Computed values

formula	symmetry	system	theory	aggregate compressional wave velocity V_P [km s⁻¹]	transverse sound velocity v_t of the polycrystalline aggregate [km s⁻¹]	Debye temperature from elastic constants [K]	experimental value
Heusler YPd2In	-	-	PET-OMAD-S (machine-learned potential)	4.060	1.830	231.5	-
B1 RbCl	-	-	PBEsol	3.111	1.710	173.5	longitudinal speed of sound 3.08 km/s (at 298 K), transverse speed of sound 1.658 km/s (isotropic speed), Debye temperature 168.8 K (NaCl structure, from elastic constants, near 0 K)
blue gold (AuIn2)	-	pressurized to 4 GPa	PET-OMAD-S (machine-learned potential)	3.306	1.356	162.8	AuIn2 (CaF2 type, Fm-3m) at ambient pressure: Debye temperature 187 K (calorimetric, from 1.4-4.2 K heat capacity, low-temperature calorimetry)
C15 MgCu2	-	-	PET-OMAD-S (machine-learned potential)	5.046	2.707	374.4	Debye temperature 336 K (C15, from elastic constants)
Na2LiSb	P63mc	-	PBEsol	3.295	1.631	184.4	-
ScAu	Pm-3m	-	PET-OMAD-S (machine-learned potential)	3.883	1.919	240.9	-
Li4Zn4As3P	P-43m	-	PBE	5.085	3.124	397.6	-
zincblende BP	-	under uniaxial strain of -2.4% in the [111] direction	PBEsol	11.50	7.393	1076	unstrained BP (F-43m): Debye temperature 985 K
A15 V3Si	Pm-3n	-	PET-OMAD-S (machine-learned potential)	7.109	3.788	542.6	longitudinal speed of sound 7.116 km/s (ultrasonic), transverse speed of sound 3.819 km/s (ultrasonic), Debye temperature 420 K (A15, approximate)
AlBAs2	P-4m2	under uniaxial strain of -0.5% in the [100] direction	PBEsol	6.444	3.784	476.7	-
alpha-Sn	-	-	PET-OMAD-S (machine-learned potential)	3.424	1.805	184.0	Debye temperature 210 K (gray, calorimetric, low-temperature limit); Sn (I41/amd): longitudinal speed of sound 3.3 km/s (isotropic), transverse speed of sound 1609 m/s
NaH	Fm-3m	-	PET-OMAD-S (machine-learned potential)	5.680	3.551	485.8	-